We ran DFT (r2SCAN) on LuY5S6 (C2/m) and found that its ΔEf is -2.23 eV per atom. We ran DFT (r2SCAN) on HfZrSi2 (P21/m, monoclinic) and found that its Zr quadrupolar coupling constant CQ (absolute value) is 7.31 MHz and its highest NQR transition frequency for Zr is 2.18 MHz. When β-GaSe (P63/mmc) is calculated with r²SCAN+rVV10, the ΔEf is -0.68 eV per atom. As measured, GaSe (P-6m2) has a formation enthalpy of -0.824 eV/atom (298 K). When CdI2-type silicon(IV) sulfide (P-3m1, trigonal) is calculated with rev-vdW-DF2, the interlayer slip barrier per unit area is 1.77 meV Å⁻² and the sliding energy barrier (higher value if there are two interlayer gaps) is 1.77 meV Å⁻². When LuSBr (Pmmn, orthorhombic) (calculated at 300 K) is calculated with r²SCAN+rVV10, the 100 × F_cubic/F_harmonic at classical thermal displacements is 19, the percent of heat-carrying phonon scattering due to four-phonon processes is 18 and the percentage contribution of tunneling to thermal conductivity is 2. We ran DFT (r2SCAN) on pyrite-type silicon diphosphide (Pa-3, cubic) and found that its average second-order on-site IFC of Si atoms is 163 N/m and its average second-order on-site IFC of P atoms is 207 N/m. When BaZn2SnGe (I4mm) is calculated with DFT (r2SCAN), the real part of the dielectric constant at a wavelength of 633 nm is 3.8 and the imaginary dielectric function ε2(633 nm) is 24. We ran hybrid DFT (HSE06) on SbSeS5 (P1, triclinic) and found that its calculated minimum direct band gap is 2.41 eV, its calculated band-gap energy (incl. SOC) is 2.35 eV and its calculated direct band gap with SOC is 2.35 eV. When Hg2CuTi-type Fe2CrGa is calculated with DFT (r2SCAN), the calculated VBM–CBM gap is 0.00 eV. When Pd14CuGe (Amm2, orthorhombic) is calculated with DFT (r2SCAN), the plasma frequency is 3.35 eV, the Fermi-surface rms average of vF is 2.36 ×10⁵ m/s, the figure of merit ρ0λ is 12.3 ×10⁻¹⁶ Ω m², the min. plasma freq. is 2.58 eV, the maximum Drude plasma frequency is 3.89 eV and the ρ0λ along the best axis is 9.15 ×10⁻¹⁶ Ω m². We ran DFT (r2SCAN) on Pt4Ag (R-3m, rhombohedral) and found that its lowest optical-branch frequency at the BZ center (negative for an imaginary mode) is 31.68 cm-1. We ran r²SCAN+U on Mg6NiFeO8 (P4/mmm, tetragonal) and found that its bulk modulus is 174 GPa. We ran r²SCAN+rVV10 on C12H10O16Tb2 (P-1) and found that its effective hole mass along a direction 5° from the a axis is 1.9 mₑ and its m*h (11° off [111]) is 8.2 mₑ. When Fr4NaCl5 (R-3m) is calculated with r²SCAN+rVV10, the average QTAIM atomic volume of Fr is 43.8 Å3, the average QTAIM atomic volume of Na is 11.1 Å3 and the average QTAIM atomic volume of Cl is 38.7 Å3. When AgZnPS3O (P1) is calculated with DFT-PBEsol, the εs is 8.8. We ran DFT (r2SCAN) on CrAg8 (I4/mmm, tetragonal) and found that its density of states at the Fermi level is 0.26 per eV per atom.